Calculated properties

r2SCAN predicts that a (150)-oriented surface of AlSi4C4N in Cmc21 has a surface energy per unit area of 2.5 J m⁻². r2SCAN gives the (321) surface of V6NiGa in Pm-3 a work function of 4.0 eV. r2SCAN+rVV10 gives intermetallic Ba2MgPt in R3m a ΔE_hull of 72 meV per atom, a cohesive energy of 3.59 eV atom⁻¹, a D_calc of 5.25 g/cc and a ΔE_f with SOC of -0.466 eV atom⁻¹. r2SCAN gives Ti2AlN in P63/mmc a bulk modulus B_0 of 168 GPa. Experimentally, Ti2AlN (P63/mmc) has a bulk modulus of 169 GPa (powder, synchrotron X-ray diffraction in a diamond anvil cell to about 50 GPa). r2SCAN predicts that a (0001)-oriented surface of yttrium gold aluminum silicide (Y2AuAl6Si4) in R-3m (Al termination above Si) has a work function of 4.1 eV. r2SCAN predicts that Mg3HgS4 in Pmn21 (remark: signs depend on the cell's orientation) has an electro-optic coefficient r33 of 2.29 pm/V, an electro-optic coefficient r13 of -1.52 pm/V, an electro-optic coefficient r51 of -1.35 pm/V, an electro-optic coefficient r23 of -1.18 pm/V and an electro-optic coefficient r42 of -1.09 pm/V. r2SCAN shifted to the HSE06 gap gives Nd4N2S3 in C2/m (remark: 4f levels left out) a theoretical absorption edge offset above E_g of 0.86 eV, a direct optical absorption onset E_onset at 10 μm⁻¹ of 3.33 eV, an absorption coefficient at 589 nm from direct transitions of 0.23 per μm and a η_max of an ideal 0.5 μm thick solar cell (direct transitions only) of 8.2 %. r2SCAN gives intermetallic Zr9TiIn2 in P4/mmm an electric field gradient (EFG) V_zz at titanium nuclei of -2.17 ×10²¹ V/m², an EFG asymmetry parameter η at the Ti site of 0.00, a Ti quadrupolar coupling magnitude of 12.9 MHz, a highest NQR transition frequency for Ti of 2.77 MHz, an electric field gradient (EFG) V_zz at indium nuclei of 2.58 ×10²¹ V/m² and an EFG asymmetry parameter η at the In site of 0.00. r2SCAN gives lanthanum nickel gallium germanide (LaNi2GaGe) in P4/nmm a real permittivity ε′ at 633 nm of -4.6 and an imaginary dielectric function ε_2(633 nm) of 14. r2SCAN predicts that YPtSi in Pnma has a Fermi-level DOS including spin-orbit effects of 0.40 per eV per atom and a spin-orbit-corrected cohesive energy E_coh of 5.90 eV atom⁻¹. r2SCAN+rVV10 predicts that barium gadolinium aluminum telluride (Ba2GdAlTe5) in P-1 has a Néel point of 0.37 K, a mean-field ordering temperature of 2.2 K, a Weiss temperature of -3.0 K, a width of the magnon spectrum of 0.17 meV and a maximum spin-wave velocity of 0.12 km/s. r2SCAN predicts that KAmHP3O10 in P-1 has a theoretical electronic band gap of 0.8 eV. HSE06+D3(BJ) predicts that a 2D slab of zirconium titanium tin selenide (ZrTi2Sn2Se10) in C2/m (2L) has a theoretical minimum direct energy gap of 0.955 eV. r2SCAN gives Fe13Co3 in P4/mmm a D_calc of 8.15 g/cc, an energy above the convex hull of competing phases of 7 meV per atom, a cohesive energy of 4.77 eV atom⁻¹ and a Fermi-level density of states of 0.45 per eV per atom. r2SCAN gives intermetallic Y4ScMg5 in P4/mmm a volume per atom of 27 Å³/atom. r2SCAN+rVV10 predicts that Zn3TeSe2 in Imm2 has a volume per atom of 24 Å³/atom. PBEsol gives potassium lanthanum terbium sulfide (K3LaTb2S6) in C2/m a D_calc of 4.043 g/cc, a nearest-neighbor distance averaged over all atoms of 2.857 Å, an a of 7.087 Å, a unit-cell parameter b of 12.28 Å, a lattice parameter c of 7.614 Å and a β angle of the conventional unit cell of 108.1 degrees. r2SCAN+rVV10 with HSE06 band edges gives interstitial Hg in Ag2HgI4 in P-42m (remark: further charges may be stable) a (0/2+) CTL above the VBM of 0.96 eV and a (0/2+) CTL below the CBM of 1.06 eV. PBEsol predicts that barium antimonide (BaSb2) in P21/m has a DOS within ~0.4 eV of E_F of 0.291 states/eV per atom. HSE06 predicts that AlBr2I in Cmcm has a theoretical electronic band gap of 1.7 eV. r2SCAN+rVV10 shifted to the HSE06 gap gives PdC10N2H10Cl2 in P-1 a zero-frequency electronic refractive index of 1.84, a high-frequency dielectric constant of 3.38, a refractive index at 589 nm of 1.89, a static electronic birefringence of 0.290, a Δn(589 nm) of 0.315 and a V_d of 24. r2SCAN with HSE06 band edges gives the strontium self-interstitial in strontium tungsten oxide (SrWO4) in P4/nbm (Δμ at the growth limit of lowest defect ΔH_f) (remark: further charges may be stable) an E_form at the VBM (q = +2) of -4.07 eV. r2SCAN gives intermetallic NiCu4Zn3 in C2/m an electric field gradient (EFG) V_zz at nickel nuclei of 1.46 ×10²¹ V/m², an EFG asymmetry parameter η at the Ni site of 0.77, a Ni quadrupolar coupling magnitude of 5.70 MHz and a highest NQR transition frequency for Ni of 3.12 MHz. r2SCAN predicts that intermetallic V4Rh in C2/m has an elastic constant C11 of 351 GPa, an elastic constant C12 of 192 GPa, an elastic constant C13 of 136 GPa, an elastic constant C22 of 322 GPa, an elastic constant C23 of 158 GPa and an elastic constant C33 of 349 GPa. HSE06 predicts that copper iron fluoride (Cu2FeF6) in P21/c has a theoretical electronic band gap of 1.5 eV. r2SCAN+SOC predicts that p-type carriers in strontium gallium tantalum oxide (Sr4GaTaO8) in Cmmm has a S (600 K, doping 1e+18 cm⁻³) of 738 uV/K, a S (600 K, doping 1e+19 cm⁻³) of 540 uV/K, a S (600 K, doping 1e+20 cm⁻³) of 343 uV/K and a S (600 K, doping 1e+21 cm⁻³) of 158 uV/K. r2SCAN gives hafnium oxide (HfO2) in C2/m an average Hf-site bond length (first coordination sphere) of 2.078 Å. PET-OMat-S (machine-learned potential) gives CsKLiBi in R3m a bulk modulus B_0 of 7 GPa. r2SCAN gives intermetallic LaY2Ni4Al2 in C2/m an imaginary part of the interband dielectric function at 0.5 eV of 80, an imaginary part of the interband dielectric function at 0.75 eV of 46, an imaginary part of the interband dielectric function at 1 eV of 33, an imaginary part of the interband dielectric function at 1.25 eV of 28, an imaginary part of the interband dielectric function at 1.5 eV of 22 and an imaginary part of the interband dielectric function at 2 eV of 17. MS-PBEl gives Cs2H2Te in C2/c a volume per atom of 38 Å³/atom. r2SCAN+SOC predicts that titanium platinum gallium antimonide (Ti2Pt2GaSb) in I-42d (remark: The undoped crystal's own electrons and holes change the coefficient by 10 μV/K or more up to 10¹⁸ per cm³ at 600 K and up to 10¹⁹ at 900 K, and the second set's often at heavier doping and lower temperature too. Those values hang on the gap, and on giving electrons and holes the same relaxation time. HSE06 gives these bands a gap of 1.34 eV) has a thermoelectric power of the undoped crystal parallel to the a axis at 600 K of -273 uV/K, a thermoelectric power of the undoped crystal parallel to the a axis at 900 K of -150 uV/K, a Seebeck coefficient S_c of the undoped material at 600 K of 145 uV/K and a Seebeck coefficient S_c of the undoped material at 900 K of 150 uV/K. r2SCAN+rVV10 with HSE06 band edges predicts that F-43m AlP(110) on Pmc21 ScAlN2(110) [wurtzite (10-10)] has a valence band offset of AlP with respect to ScAlN2 of 1.18 eV and a conduction band offset of AlP with respect to ScAlN2 of -0.77 eV.